Within r2SCAN+rVV10, C$_{15}$H$_{12}$BrNO [P2$_{1}$] is found to have a hole effective mass along the a axis of 2.0 m_0 and a b-axis hole mass m$_{h}$,b of 2.3 m_0.
AcNiSi$_{3}$ [I4mm] was studied in r2SCAN, where its average Ac Bader charge equals 1.67 e, its average Ni Bader charge equals -0.65 e and its average Si Bader charge equals -0.34 e.
Ca$_{2}$Ge$_{4}$PtZn$_{3}$ [P-4m2] was studied in r2SCAN, where its Ca 3d PDOS at E$_{F}$ (states/eV/Ca atom) equals 0.27, its Pt 5d PDOS at E$_{F}$ (states/eV/Pt atom) equals 0.44, its Zn 3d PDOS at E$_{F}$ (states/eV/Zn atom) equals 0.016, its Ge 4s PDOS at E$_{F}$ (states/eV/Ge atom) equals 0.051 and its Ge 4p PDOS at E$_{F}$ (states/eV/Ge atom) equals 0.44.
Within r2SCAN, the (111) cubic Laves phase Mo$_{2}$Zr surface (outermost layer 3 Mo, subsurface Zr and, on the other side, outermost layer Zr, subsurface Mo) is found to have a surface energy γ̄ (mean of top and bottom surfaces) of 2.88 J m⁻² and a mean direction-averaged surface stress (tensile positive) of 1.9 N/m.
Within r2SCAN+rVV10, Cd3Bi2Br2 [P-1] is found to have a d$_{NN}$(Cd–Br) of 2.70 Å and a d$_{NN}$(Cd–Bi) of 2.83 Å.
Within r2SCAN, Ca$_{3}$Rh$_{4}$Si$_{4}$ [I-43m] is found to have an Im ε$_{inter}$ at ħω = 3 eV of 8.7 and an Im ε$_{inter}$ at ħω = 5 eV of 7.1.
Within r2SCAN+rVV10, P6$_{3}$/mmc AlTi$_{4}$N$_{3}$ (0001) on a Fm-3m Ir (111) substrate is found to have an ideal work of separation (W$_{sep}$) of 6.50 J m⁻², a minimum atom–atom distance between film and substrate of 2.40 Å and a work function of the film minus that of the substrate of -0.742 eV.
Within r2SCAN, AuMgPdPt [Pmmm] is found to have a L* of 83, an a* value of -1, a CIE b* of 1 and a C* (CIELAB color) of 1.
Within r2SCAN+U+rVV10, Tl3Cu2MnBr9 [P-3m1] is found to have a formation energy of -0.77 eV per atom.
C20H19ClN2O [P1] was studied in r2SCAN+rVV10, where its energy separation between the two highest valence bands equals 0.04 eV.
Within r2SCAN, CO$_{3}$Rb$_{2}$ [P2$_{1}$/c] (remark: without LO-TO splitting) is found to have a top zone-centre optical mode of 1465 cm^-1.
Within r2SCAN, Ba$_{9}$N$_{2}$Pb$_{3}$ [P-3m1] is found to have a spectral reflectance R(λ) at 450 nm of 43 %, a spectral reflectance R(λ) at 550 nm of 47 %, a spectral reflectance R(λ) at 633 nm of 46 % and a spectral reflectance R(λ) at 650 nm of 44 %.
Within r2SCAN with HSE06 band edges, interstitial Li in W2O3(PO4)2 [Pnma] (remark: further charges may be stable) is found to have a number of unpaired electrons (q = +1) of 0.00 and a number of unpaired electrons (q = 0) of 1.
Within r2SCAN+rVV10, F-43m GaP(100) on Fm-3m HoN(100) is found to have an ideal work of separation (W$_{sep}$) of 1.24 J m⁻², a minimum atom–atom distance between film and substrate of 1.97 Å and an interface dipole potential of 1.88 eV.
Ba$_{2}$La$_{2}$O$_{12}$W$_{2}$Zn [R-3] was studied in r2SCAN, where its elastic constant C$_{15}$ equals 0.4 GPa.
SrMgCo2Si2 [P-3m1] was studied in PBEsol (remark: without LO-TO splitting), where its top zone-centre optical mode equals 393 cm^-1.
Within r2SCAN, BaC$_{8}$N$_{8}$Pt$_{2}$Rb$_{2}$ [P4/mmm] is found to have a one-dimensional rms displacement of Rb atoms at 298 K of 0.187 Å, a one-dimensional rms displacement of Ba atoms at 298 K of 0.127 Å, a one-dimensional rms displacement of Pt atoms at 298 K of 0.136 Å, a one-dimensional rms displacement of C atoms at 298 K of 0.153 Å and a one-dimensional rms displacement of N atoms at 298 K of 0.191 Å.
AgAsS$_{4}$Zn [I-4] was studied in PBEsol, where its formation energy equals -0.26 eV per atom.
MgRh$_{2}$Y$_{2}$ [C2/c] was studied in r2SCAN, where its Y 4d PDOS at E$_{F}$ (states/eV/Y atom) equals 0.58 and its Rh 4d PDOS at E$_{F}$ (states/eV/Rh atom) equals 0.31.
Within HSE06, AsBa$_{2}$NZn [P2$_{1}$/m] is found to have a computed band-gap energy of 1.32 eV.
AcAlCaS$_{4}$ [P2$_{1}$/m] was studied in HSE06, where its computed band-gap energy equals 2.77 eV.
CuDyS$_{2}$ [Pnma] was studied in r2SCAN, where its frequency of the strongest IR mode equals 194 cm^-1, its highest infrared intensity among the vibrational modes equals 524 km/mol, its total integrated IR intensity equals 1472 km/mol and its maximum polar LO phonon wavenumber equals 369 cm^-1.
amorphous iron-tantalum-boron alloy (57 at.% Fe, 20 at.% Ta and 23 at.% B) was studied in r2SCAN (remark: a learned potential made the glass), where its mass density equals 10.157 g/cm³ and its energy of formation equals -0.007 eV per atom.
Within HSE06, C$_{13}$H$_{13}$CuKN$_{2}$O$_{3}$S [P-1] is found to have a computed band-gap energy of 3.06 eV.
Within r2SCAN+rVV10, I-4 Cu$_{2}$ZnGeTe$_{4}$ (001) on a P4/nmm BiOF (001) substrate is found to have an ideal work of separation (W$_{sep}$) of 0.43 J m⁻² and a minimum atom–atom distance between film and substrate of 1.95 Å.
In the lab, Bi2Te3 (R-3m) shows a band gap of 0.5 eV (film, 1 layer, In situ ARPES). Within r2SCAN+rVV10, a sheet of Bi2Te3 [Pnma] (1 layer) is found to have a computed band-gap energy of 1.32 eV.
spinel CdIn2O4 [Fd-3m] was studied in r2SCAN, where its bulk modulus B equals 147 GPa.
Ba2Sb2O2Se3 [C2/m] was studied in r2SCAN+rVV10, where its 2p-projected electron count per O site in the occupied bands equals 5.1, its centre of gravity of the occupied O 2p states with respect to the top of the valence band equals -3.53 eV, its 4p-projected electron count per Se site in the occupied bands equals 4.8 and its centre of gravity of the occupied Se 4p states with respect to the top of the valence band equals -2.30 eV.
Within r2SCAN, B$_{2}$Cd$_{2}$O$_{5}$ [P-1] is found to have a frequency of the highest phonon mode of 1504 cm^-1, a highest LO phonon frequency at Γ of 1491 cm^-1, an arithmetic mean of the phonon frequencies of 498 cm^-1, a θ$_{D}$ (from mean phonon frequency) of 955 K, a largest phonon band gap of 196 cm^-1 and a zero-point energy of 92.6 meV per atom.
Within r2SCAN+rVV10, Ga$_{2}$Mg$_{2}$Te$_{5}$ [P-3m1] (T = 300 K) is found to have an a-axis phonon thermal conductivity κ$_{ph}$ of 3.9 W m⁻¹ K⁻¹, a phonon thermal conductivity along b of 3.9 W m⁻¹ K⁻¹ and a c-axis phonon thermal conductivity k$_{ph}$ of 0.80 W m⁻¹ K⁻¹.
A vacant O site in Mg$_{6}$O$_{8}$Zr [Fm-3m] (Wyckoff position 24e at (0.24, 0, 0)) was studied in DD-RSH-CAM (remark: The perfect crystal gains by a distortion that a defect or a carrier set off in another calculation, so it is probably unstable at 0 K, and these numbers are for the undistorted form), where its (−2/−1) double acceptor level above the valence band equals 7.61 eV and its (−2/−1) double acceptor level below the conduction band equals 0.52 eV.
Within r2SCAN+rVV10, P6/mmm TaB$_{2}$ (10-11) on a P2$_{1}$3 CoSi (110) substrate is found to have an ideal work of separation (W$_{sep}$) of 2.59 J m⁻², a minimum atom–atom distance between film and substrate of 1.98 Å and a work function of the film minus that of the substrate of -0.57 eV.